Simulation summary

Within HSE, LiBaVF₆ (lithium barium vanadium fluoride) (space group C2) is found to have a size of the largest magnetic moment inside any vanadium atomic sphere of 1.54 Bohr magnetons.
Within HSE, C₆H₈Cl₂CuN₂ (space group C2/m) is found to have a size of the largest magnetic moment inside any copper atomic sphere of 0.68 Bohr magnetons.
Within HSE, K₂CoPd₂O₆ (potassium cobalt palladium oxide) (space group C2/m) is found to have a size of the largest magnetic moment inside any cobalt atomic sphere of 2.63 Bohr magnetons.
Within HSE, FeAlB₂O₆ (space group R-3) is found to have a size of the largest magnetic moment inside any iron atomic sphere of 4.13 Bohr magnetons.
Within HSE, RbNiThS₃ (rubidium nickel thorium sulfide) (space group Cmcm) is found to have a size of the largest magnetic moment inside any nickel atomic sphere of 0.92 Bohr magnetons.
YbAsS (space group Pnma) was studied in HSE, where its size of the largest magnetic moment inside any ytterbium atomic sphere equals 0.71 Bohr magnetons.
Within HSE, green phase CuSm₂BaO₅ (remark: 4f moments left out) is found to have a size of the largest magnetic moment inside any copper atomic sphere of 0.71 Bohr magnetons.
Within HSE, Ag2BiF6 (space group Pmn21) is found to have a size of the largest magnetic moment inside any silver atomic sphere of 0.34 Bohr magnetons.
SrH₂BrF₈ (space group P-1) was studied in HSE, where its size of the largest magnetic moment inside any bromine atomic sphere equals 0.27 Bohr magnetons.
Within HSE, Cr₃Li₃SiO₈ (space group R-3m) is found to have a size of the largest magnetic moment inside any chromium atomic sphere of 2.44 Bohr magnetons.
Within HSE, CuNb2O6 (space group C2) is found to have a size of the largest magnetic moment inside any copper atomic sphere of 0.78 Bohr magnetons.
Within HSE, Nd₂CuO₄ (neodymium cuprate) (space group Cmce) (remark: 4f moments left out) is found to have a size of the largest magnetic moment inside any copper atomic sphere of 0.69 Bohr magnetons. When Nd2CuO4 (tetragonal) is measured, the ordered moment is 0.46 μB (for Cu, average per Cu, well below Neel temperature, neutron diffraction).
Within HSE, double perovskite barium nickel tungstate is found to have a size of the largest magnetic moment inside any nickel atomic sphere of 1.75 Bohr magnetons. When Ba2NiWO6 (Fm-3m) is measured, the ordered moment is 2.3 μB (perovskite, for Ni, neutron diffraction).
Within HSE, MgCoP2O7 (space group C2) is found to have a size of the largest magnetic moment inside any cobalt atomic sphere of 2.65 Bohr magnetons.
Ni5CrO4(BO3)2 (space group Pmc21) was studied in HSE, where its size of the largest magnetic moment inside any chromium atomic sphere equals 2.44 Bohr magnetons, its size of the largest magnetic moment inside any nickel atomic sphere equals 1.71 Bohr magnetons and its size of the largest magnetic moment inside any oxygen atomic sphere equals 0.14 Bohr magnetons.
Within HSE, Na2PbMnBr8 (space group P2/m) is found to have a size of the largest magnetic moment inside any manganese atomic sphere of 3.98 Bohr magnetons, a size of the largest magnetic moment inside any bromine atomic sphere of 0.19 Bohr magnetons and a size of the largest magnetic moment inside any lead atomic sphere of 0.15 Bohr magnetons.
Within HSE, TlSrMn₂Br₈ (thallium strontium manganese bromide) (space group P-3) is found to have a size of the largest magnetic moment inside any manganese atomic sphere of 4.28 Bohr magnetons.
Within HSE, Mn3O4 (space group I41/a) is found to have a size of the largest magnetic moment inside any manganese atomic sphere of 4.07 Bohr magnetons. In the lab, Mn3O4 (hausmannite, I41/amd) shows an ordered moment of 3.25 μB (for Mn, 4.7 K, octahedral B' site).
Within HSE, LaCrF₆ (lanthanum chromium fluoride) (space group R-3m) is found to have a size of the largest magnetic moment inside any chromium atomic sphere of 2.41 Bohr magnetons.
FeV₂O₆ (iron vanadium oxide) (space group P4₂nm) was studied in HSE, where its size of the largest magnetic moment inside any iron atomic sphere equals 3.98 Bohr magnetons and its size of the largest magnetic moment inside any vanadium atomic sphere equals 0.80 Bohr magnetons.
Within HSE, C₆H₁₄CuN₄O₁₂ (space group P-1) is found to have a size of the largest magnetic moment inside any copper atomic sphere of 0.79 Bohr magnetons.
Cs₃Ni₂Cl₈ (cesium nickel chloride) (space group C2) was studied in HSE, where its size of the largest magnetic moment inside any nickel atomic sphere equals 1.79 Bohr magnetons and its size of the largest magnetic moment inside any chlorine atomic sphere equals 0.13 Bohr magnetons.
hexagonal yttrium manganite (space group P6₃cm) was studied in HSE, where its size of the largest magnetic moment inside any manganese atomic sphere equals 3.26 Bohr magnetons. Measurements on it find an ordered moment of 2.9 μB (hexagonal, for Mn, 30 K, neutron powder diffraction).
IrTlIO₆ (space group P312) was studied in HSE, where its size of the largest magnetic moment inside any iridium atomic sphere equals 0.46 Bohr magnetons and its size of the largest magnetic moment inside any oxygen atomic sphere equals 0.13 Bohr magnetons.
Within HSE, Sr4Cu2WMoO12 (space group P4/m) is found to have a size of the largest magnetic moment inside any copper atomic sphere of 0.77 Bohr magnetons.
Within HSE, Ca2CoF6 (space group P21/c) is found to have a size of the largest magnetic moment inside any cobalt atomic sphere of 2.62 Bohr magnetons.
NH₄CuPO₄·H₂O (space group Pmn2₁) was studied in HSE, where its size of the largest magnetic moment inside any copper atomic sphere equals 0.80 Bohr magnetons.
Within HSE, SrLaOsO6 (space group P-31c) is found to have a size of the largest magnetic moment inside any osmium atomic sphere of 0.43 Bohr magnetons.
TlVCl4 (space group I41/amd) was studied in HSE, where its size of the largest magnetic moment inside any vanadium atomic sphere equals 1.66 Bohr magnetons.